DFT results

OsBi$_{4}$Br$_{2}$ (C2/m) by hybrid DFT (HSE06) → calculated E$_{g}$^dir 1.05 eV
tetragonal SiS2 (I-42d) by hybrid DFT (HSE06) → calculated E$_{g}$^dir 3.96 eV
AgCdI3 (R-3) by hybrid DFT (HSE06) → calculated E$_{g}$^dir 2.91 eV, density 5.19 g/cm³, signed distance to the hull of all other phases (positive above) 42 meV/atom
MgV$_{3}$O$_{4}$ (I4/mmm) by r2SCAN+U → calculated E$_{g}$^dir 2.23 eV
thortveitite-type In$_{2}$Ge$_{2}$O$_{7}$ (C2/m) by hybrid DFT (HSE06) → calculated E$_{g}$^dir 3.86 eV; vs experimental value: band gap 4.43 eV
CsK$_{4}$CuSb$_{2}$ (R$\bar{3}$m) by hybrid DFT (HSE06) → calculated E$_{g}$^dir 1.96 eV
GaHF2 (I4mm) by HSE06+D3 → calculated E$_{g}$^dir 6.14 eV, density 3.16 g/cm³, signed distance to the hull of all other phases (positive above) 131 meV/atom
MgB2O4 (P21) by hybrid DFT (HSE06) → calculated E$_{g}$^dir 7.97 eV
α-PbO2-type SnO$_{2}$ by hybrid DFT (HSE06) → calculated E$_{g}$^dir 3.22 eV, density 7.07 g/cm³, signed distance to the hull of all other phases (positive above) 19 meV/atom; vs experimental value: SnO2 (Pbcn): band gap 3.74 eV (film, optical transmission); SnO2 (cassiterite, P42/mnm): density 6.9 g/cm³ (specific gravity)
NbS4 (P-1) by HSEsol → calculated E$_{g}$^dir 1.60 eV, density 2.94 g/cm³, signed distance to the hull of all other phases (positive above) 24 meV/atom; vs experimental value: NbS4 (amorphous): density 3.38 g/cm³ (mechanochemically prepared powder, gas pycnometry)
NaLaTi$_{2}$O$_{6}$ (R32) by hybrid DFT (HSE06) → calculated E$_{g}$^dir 3.72 eV
LiGaH$_{4}$ (Cmcm) by DFT-PBEsol → calculated E$_{g}$^dir 4.79 eV
Cd$_{3}$SnSe$_{5}$ (P1) by r2SCAN+rVV10 → calculated E$_{g}$^dir 1.03 eV
SrCaAs2O7 (C2) by hybrid DFT (HSE06) → calculated E$_{g}$^dir 5.68 eV
AgBS$_{3}$ (P2$_{1}$/c) by DFT-PBEsol → calculated E$_{g}$^dir 1.39 eV
BaBiO$_{2}$Br (Cmcm) by hybrid DFT (HSE06) → calculated E$_{g}$^dir 4.27 eV, density 6.47 g/cm³, signed distance to the hull of all other phases (positive above) -81 meV/atom
AuCs<sub>2</sub>N<sub>3</sub> (#127) by r2SCAN+rVV10 → calculated E$_{g}$^dir 3.06 eV
Cr$_{2}$Ti$_{3}$Nb$_{2}$O$_{13}$ (P2/m) by r2SCAN+U → calculated E$_{g}$^dir 1.19 eV
Bi$_{2}$ZnPdO$_{6}$ (P2$_{1}$/c) by hybrid DFT (HSE06) → calculated E$_{g}$^dir 1.90 eV, calculated band gap in the presence of spin-orbit coupling 1.82 eV
RbBeCl$_{3}$ (P3$_{1}$) by r2SCAN+rVV10 → calculated E$_{g}$^dir 5.96 eV
Na$_{2}$OsSbO$_{6}$ (P$\bar{1}$) by DFT (r2SCAN) → calculated E$_{g}$^dir 0.74 eV
Li$_{2}$AuAs (C2/c) by HSEsol → calculated E$_{g}$^dir 0.63 eV, density 6.41 g/cm³, signed distance to the hull of all other phases (positive above) 18 meV/atom
Cs$_{12}$Cr$_{5}$O$_{16}$F$_{7}$ (R3) by hybrid DFT (HSE06) → calculated E$_{g}$^dir 4.41 eV, density 3.80 g/cm³
4H-SiC by hybrid DFT (HSE06) → calculated E$_{g}$^dir 4.37 eV; vs experimental value: SiC (cubic, F-43m): smallest direct gap 6.0 eV (300 K)